First-principles data

Crystal & Symmetry & Case & Functional & Result & measured \\
\hline
Zr2CoPdCu & #11 & - & DFT (r2SCAN) & energy above hull 105 meV/atom; cohesive energy 5.15 eV/atom; states at Fermi level 0.71 per eV per atom; unenhanced Sommerfeld coefficient 8.35 mJ/(mol K²); density 8.23 g/cm³ & - \\
Ag5Cr2F12 & C2/m & - & r2SCAN+U & isochoric heat capacity (50 K) 133 J/(mol K); isochoric heat capacity (100 K) 247 J/(mol K); isochoric heat capacity (200 K) 365 J/(mol K); isochoric heat capacity (298 K) 414 J/(mol K); isochoric heat capacity (600 K) 456 J/(mol K); isochoric heat capacity (1000 K) 467 J/(mol K) & - \\
YPd7Ga2 & #139 & - & DFT (r2SCAN) & energy above hull 54 meV/atom; cohesive energy 4.54 eV/atom; states at Fermi level 0.17 per eV per atom; unenhanced Sommerfeld coefficient 3.9 mJ/(mol K²); density 9.71 g/cm³ & - \\
HfTa2VC3 & #160 & - & PBEsol+DMFT & electronic heat capacity coefficient γ 19.971 mJ/(mol K²) & - \\
Ru2Ag & #187 & - & PBEsol+DMFT & electronic heat capacity coefficient γ 10.134 mJ/(mol K²) & - \\
Ca2NiIr2 & #71 & - & DFT (r2SCAN) & energy above hull 34 meV/atom; cohesive energy 5.01 eV/atom; states at Fermi level 0.43 per eV per atom; unenhanced Sommerfeld coefficient 5.10 mJ/(mol K²); density 8.83 g/cm³; formation energy with spin-orbit coupling -0.395 eV/atom & - \\
ZrTi3N4 & #65 & - & PBEsol+DMFT at 600 K with a fixed double counting & magnetic ions' share of the states at the poorer edge of the gap by DMFT, taken as 0 if there is no gap or a wide band sets it 0.00 %; electronic heat capacity coefficient by DMFT 9.52 mJ/(mol K²) & - \\
Li2VO2(PO4) & #33 & - & DFT (r2SCAN) & isochoric heat capacity (50 K) 16 J/(mol K); isochoric heat capacity (100 K) 60 J/(mol K); isochoric heat capacity (200 K) 129 J/(mol K); isochoric heat capacity (298 K) 168 J/(mol K); isochoric heat capacity (600 K) 219 J/(mol K); isochoric heat capacity (1000 K) 237 J/(mol K) & - \\
LaRuZn2 & #11 & - & DFT (r2SCAN) & energy above hull 46 meV/atom; cohesive energy 3.61 eV/atom; states at Fermi level 0.63 per eV per atom; unenhanced Sommerfeld coefficient 5.92 mJ/(mol K²); density 8.02 g/cm³ & - \\
Ba2Pt6AlP & R-3m & - & DFT (r2SCAN) & energy above hull 36 meV/atom; cohesive energy 5.43 eV/atom; states at Fermi level 0.31 per eV per atom; unenhanced Sommerfeld coefficient 7.4 mJ/(mol K²); density 11.84 g/cm³; formation energy with spin-orbit coupling -0.869 eV/atom & - \\
L12 Ni3Pd & Pm-3m & - & PBEsol+DMFT & electronic heat capacity coefficient γ 108.60 mJ/(mol K²) & - \\
Th3P4-type U3As4 & I-43d & - & DFT (r2SCAN) & energy above hull 0.0 meV/atom; cohesive energy 5.06 eV/atom; states at Fermi level 0.45 per eV per atom; unenhanced Sommerfeld coefficient 7.42 mJ/(mol K²); density 10.56 g/cm³; formation energy with spin-orbit coupling -1.097 eV/atom & Sommerfeld coefficient 249.2 mJ/(mol K²), formation enthalpy -720 kJ/mol (298 K) \\
ThP2S6 & #84 & - & r2SCAN+rVV10 & isochoric heat capacity (50 K) 52.2 J/(mol K); isochoric heat capacity (100 K) 105.3 J/(mol K); isochoric heat capacity (200 K) 163.8 J/(mol K); isochoric heat capacity (298 K) 189.9 J/(mol K); isochoric heat capacity (600 K) 214.2 J/(mol K); isochoric heat capacity (1000 K) 220.5 J/(mol K) & - \\
L12 Fe3Ga & - & [111] axis strained uniaxially by -1.5% & PBEsol+DMFT & electronic heat capacity coefficient γ 103.28 mJ/(mol K²) & - \\
Hf2Co2Zn & #71 & - & DFT (r2SCAN) & energy above hull 60 meV/atom; cohesive energy 5.02 eV/atom; states at Fermi level 0.49 per eV per atom; unenhanced Sommerfeld coefficient 5.75 mJ/(mol K²); density 11.63 g/cm³; formation energy with spin-orbit coupling -0.294 eV/atom & - \\
Zr4V3WFe4 & #38 & - & DFT (r2SCAN) & energy above hull 19 meV/atom; cohesive energy 5.39 eV/atom; states at Fermi level 0.71 per eV per atom; unenhanced Sommerfeld coefficient 20.2 mJ/(mol K²); density 7.97 g/cm³; formation energy with spin-orbit coupling -0.104 eV/atom & - \\